Computed values

1. monoclinic sodium tellurate (space group C2/m): DFT-r2SCAN cell volume per atom 12.4 Å^3/atom [lab value: Na2TeO4 (Pbcn): volume 13.22 Å³/atom (diffraction)]
2. Li2CoGe (space group F-43m): DFT-r2SCAN cell volume per atom 12.8 Å^3/atom